At the r2SCAN meta-GGA level, Gd5Sn3 in P6_3/mcm, No. 193 shows a gadolinium 5d occupation number per atom of 2.1, an occupied Gd 5d band centre relative to EF of -1.57 eV, a gadolinium 4f occupation number per atom of 7.0, an occupied Gd 4f band centre relative to EF of -5.55 eV, a tin 5s occupation number per atom of 1.3 and an occupied Sn 5s band centre relative to EF of -7.15 eV. According to r²SCAN with HSE06 band edges, the point defect v_S in ordered Mg0.25Zn0.75S in I-42m, No. 121 has a (2+/0) level relative to the valence band maximum of 1.82 eV, a (2+/0) level's depth below the conduction band minimum of 1.80 eV, a (0/−) level relative to the valence band maximum of 3.22 eV, a (0/−) level's depth below the conduction band minimum of 0.39 eV, a (−/2−) level relative to the valence band maximum of 3.52 eV and a (−/2−) level's depth below the conduction band minimum of 0.09 eV. According to r²SCAN+rVV10, Cu3TaSe4(110) deposited on CaF2(110) has a W_sep of 0.529 J/m^2 and a shortest nearest-neighbour distance across the interface of 1.94 Å. At the HSE06 hybrid DFT level, the point defect S_Cd in MgCd2S3 in Imm2, No. 44 shows a (2+/+) level relative to the valence band maximum of 0.20 eV, a (2+/+) level's depth below the conduction band minimum of 2.58 eV, a (+/0) level relative to the valence band maximum of 0.77 eV, a (+/0) level's depth below the conduction band minimum of 2.01 eV, a (0/−) level relative to the valence band maximum of 2.04 eV and a (0/−) level's depth below the conduction band minimum of 0.74 eV. According to r2SCAN meta-GGA, SrAg3Au2 in P6/mmm, No. 191 has a V/N of 21.5 A^3/atom. According to HSEsol, LuVPO in Pmma, No. 51 has a calculated band gap Eg of 1.02 eV. According to r2SCAN meta-GGA, Mn3Pt7 in C2/m has a density of states at the Fermi level of 0.66 per eV per atom. According to r2SCAN meta-GGA, La2Rh3AgSb4 in P-4m2, No. 115 has a Drude plasma energy ħΩ_p of 3.68 eV, an rms Fermi velocity ⟨v_F²⟩^(1/2) of 5.37 ×10⁵ m/s, a λ × ρ0 of 20.8 ×10⁻¹⁶ Ω m², a lowest plasma frequency ωp of 2.01 eV, a largest principal plasma frequency of 4.28 eV and a ρ0λ along the best axis of 15.4 ×10⁻¹⁶ Ω m². At the r²SCAN shifted to the HSE06 gap + spin-orbit coupling level, Cs4PbCl6 in R-3c, No. 167 shows a direct absorption onset at α = 1 μm⁻¹ of 4.47 eV, a calculated excess of the optical onset over the energy gap of 0.00 eV, a direct absorption onset at α = 10 μm⁻¹ of 4.47 eV, a direct-transition absorption coefficient α(589 nm) of 0.00 per μm and an ideal PCE at 0.5 μm absorber thickness (direct transitions only) of 0.0 %. At the r²SCAN+rVV10 level, VTe in P4/nmm, No. 129 shows a conduction-band density-of-states effective mass of 6.7 m_0, a Nc at 300 K of 4.4e+20 per cm³, an energy difference from the first conduction band to the next with the same spin of 0.00 eV, a hole effective mass of 0.41 m_0, a mdh* of 0.42 m_0 and a Nv at 300 K of 6.8e+18 per cm³. According to r²SCAN+rVV10, C2H7ClN4O4S in P-1, No. 2 has a hydrostatic pressure coefficient of the energy gap of -60.3 meV/GPa, a calculated volumetric deformation potential of the energy gap of 0.86 eV, a calculated slope of the minimum direct gap vs. ln(V/V0) of 0.78 eV and a bulk modulus B of 14.3 GPa. At the DD-r²SCANH level, C10H8N2Te2 in P2_1/c, No. 14 shows a calculated band gap Eg of 4.10 eV. At the r2SCAN meta-GGA level, FePd2Ga7 in I4/mmm (remark: the magnetic order is undecided) shows a magnetic moment per atom of 0.22 μB/atom. At the HSE06 hybrid DFT level, Mg2BN2Cl in C2/c, No. 15 shows a V/N of 14.9 A^3/atom. In the lab, Mg2BN2Cl (Pbca) shows a volume of 14.26 Å³/atom (diffraction). At the r²SCAN+rVV10 level, Na2UPuTe4 in P2/m, No. 10 shows a V/N of 32.5 A^3/atom. At the WC level, Mg3SnO in Pm-3m, No. 221 shows a minimum optical phonon frequency ω_min at the Γ point (imaginary modes negative) of 154.0 cm^-1. At the r2SCAN meta-GGA level, HfZr2As3 in Immm, No. 71 shows a main component Vzz of the EFG tensor at Hf of 3.38 ×10²¹ V/m², a quadrupole asymmetry parameter for hafnium of 0.03, an absolute value of the nuclear quadrupole coupling constant of hafnium of 276 MHz, a max. NQR freq. (Hf) of 59.0 MHz, a main component Vzz of the EFG tensor at Zr of -0.70 ×10²¹ V/m² and a quadrupole asymmetry parameter for zirconium of 0.03. At the r2SCAN meta-GGA level, Ta4Nb2W5 in P-1 shows a shortest Ta–W bond length of 2.74 Å, a distance between nearest tungsten atoms of 2.76 Å and a shortest Nb–W bond length of 2.77 Å. According to r²SCAN+rVV10, GeSb6I2 in P-3m1, No. 164 has a shear modulus of 15 GPa and a Young's modulus of elasticity of 38 GPa. According to r2SCAN meta-GGA, Hf2CrNi in P4/mmm, No. 123 has a hafnium 5d occupation number per atom of 3.1, an occupied Hf 5d band centre relative to EF of -2.36 eV, a chromium 3d occupation number per atom of 5.1, an occupied Cr 3d band centre relative to EF of -1.82 eV, a nickel 3d occupation number per atom of 8.8 and an occupied Ni 3d band centre relative to EF of -2.37 eV. At the r2SCAN meta-GGA level, LiCa4B3N6 in Im-3m, No. 229 shows an electron Fröhlich coupling constant of 1.74, a conduction-band polaron binding energy of 103 meV, a polaron-renormalized electron effective mass of 0.59 m_0, a Fröhlich coupling constant α for holes of 2.42, a h⁺ polaron binding energy of 144 meV and a polaron mass for holes of 1.3 m_0. At the HSE06 hybrid DFT level, AlTe in Fm-3m, No. 225 shows a calculated band gap Eg of 0.00 eV. According to r2SCAN meta-GGA, a CoV2S4(110) slab in C2/m, No. 12 (terminated by S over V) has a surface formation energy of 0.73 J/m^2. At the r2SCAN meta-GGA level, PtSi2 in Fm-3m, No. 225 shows a formation energy from the elements of -0.43 eV per atom. At the r2SCAN meta-GGA level, ordered Sc0.75In0.25N in P4/mmm, No. 123 (under uniaxial strain of +0.5% in the [001] direction) shows an a-axis lattice constant of 3.209 Å, a unit-cell edge length c of 9.184 Å, a ρ of 5.366 g/cm^3, a mean nearest-neighbour (NN) spacing of 2.251 Å, a d_min(Sc–first shell) of 2.225 Å and a longest Sc–neighbour distance in the first coordination sphere of 2.329 Å. According to MGGAC, Ta7Ni in Im-3m, No. 229 has a calculated band gap Eg of 0.00 eV. At the r²SCAN+D3(BJ) level, VSe5 in Cmcm, No. 63 (FM) shows a magnetic moment per atom of 0.17 μB/atom. At the r²SCAN+rVV10 level, NdS2(011) deposited on VS4(11-1) shows a W_sep of 0.50 J/m^2, a shortest nearest-neighbour distance across the interface of 2.93 Å and an interface dipole (ID) of 0.14 eV. At the r²SCAN with HSE06 band edges level, the point defect H_O in beta-Ga2O3 in C2/m, No. 12 (most favourable growth environment for this defect, position 4i, (x, y, z) = (0.5, 0, 0.76)) (remark: further charges may be stable) shows a defect formation energy with EF halfway between the VBM and CBM of 0.56 eV. According to HSE06 hybrid DFT, Hf4AgN2S in P-6m2, No. 187 has a V/N of 15.2 A^3/atom. At the r²SCAN+U level, Ba2HfVO6 in I4/mmm, No. 139 shows an incompressibility of 170 GPa. At the r2SCAN meta-GGA level, YTi4N5 in P3, No. 143 shows a ρ of 5.40 g/cm^3, a decomposition energy ΔEd (compound minus competing phases) of 98 meV per atom, a cohesive energy of the solid of 6.53 eV per atom and a Fermi-level density of states of 0.35 per eV per atom.